First-principles data

rhombohedral CoFe$_{2}$Y in R-3m was studied in r2SCAN with spin–orbit coupling, where its spin part of the magnetisation equals 1.11 T. Hf3MnNi12 in P4/mmm was studied in r2SCAN with spin–orbit coupling, where its spin part of the magnetisation equals 0.33 T. Tl2InVF6 in P-1 was studied in r2SCAN with spin–orbit coupling, where its spin part of the magnetisation equals 0.13 T. monoclinic VCrNaSe$_{4}$ in Pm was studied in r2SCAN with spin–orbit coupling, where its spin part of the magnetisation equals 0.29 T. Hf2VFeAl2 in Amm2 was studied in r2SCAN with spin–orbit coupling, where its spin part of the magnetisation equals 0.19 T. tetragonal Co$_{3}$La$_{2}$As$_{4}$ in P-4m2 was studied in r2SCAN with spin–orbit coupling, where its spin part of the magnetisation equals 0.06 T. Within r2SCAN with spin–orbit coupling, trigonal manganic fluoride in P321 is found to have a spin part of the magnetisation of 0.99 T. Within r2SCAN with spin–orbit coupling, tetragonal PdNi$_{2}$Cr in P4/mmm is found to have a spin part of the magnetisation of 0.17 T. Within r2SCAN with spin–orbit coupling, Ni6ZnIn in P4/mmm is found to have a spin part of the magnetisation of 0.30 T. Mn3Sn in Fm-3m was studied in r2SCAN with spin–orbit coupling, where its spin part of the magnetisation equals 0.60 T. Within r2SCAN with spin–orbit coupling, monoclinic CrMnBa$_{2}$O$_{6}$ in C2/m is found to have a spin part of the magnetisation of 0.08 T. orthorhombic IrNi$_{14}$Mn in Amm2 was studied in r2SCAN with spin–orbit coupling, where its spin part of the magnetisation equals 0.94 T. NiPt in Cmm2 was studied in r2SCAN with spin–orbit coupling, where its spin part of the magnetisation equals 0.52 T. In the lab, Ni0.5Pt0.5 (alloy, Fm-3m) shows a saturation moment per atom of 0.22 μB (average moment per atom). Cr2Pt9Ga in P4/mmm was studied in r2SCAN with spin–orbit coupling, where its spin part of the magnetisation equals 0.39 T. rhombohedral Ni$_{9}$Y$_{2}$La in R-3m was studied in r2SCAN with spin–orbit coupling, where its spin part of the magnetisation equals 0.11 T. Within r2SCAN with spin–orbit coupling, AgMnHF6 in P1 is found to have a spin part of the magnetisation of 0.31 T. Within r2SCAN with spin–orbit coupling, BaNi6As2 in P4/mmm is found to have a spin part of the magnetisation of 0.17 T. ZrMn2Pt9 in P4/mmm was studied in r2SCAN with spin–orbit coupling, where its spin part of the magnetisation equals 0.60 T. Within r2SCAN with spin–orbit coupling, orthorhombic Ru$_{2}$CoMn$_{3}$As$_{3}$ in Amm2 is found to have a spin part of the magnetisation of 1.05 T. Within r2SCAN with spin–orbit coupling, tetragonal Ga$_{3}$Co$_{4}$Ge in P4/mmm is found to have a spin part of the magnetisation of 0.20 T. Within r2SCAN with spin–orbit coupling, tetragonal Ga$_{3}$Ni$_{12}$V in P4/mmm is found to have a spin part of the magnetisation of 0.13 T. Mn3C in Cmcm was studied in r2SCAN with spin–orbit coupling, where its spin part of the magnetisation equals 0.62 T.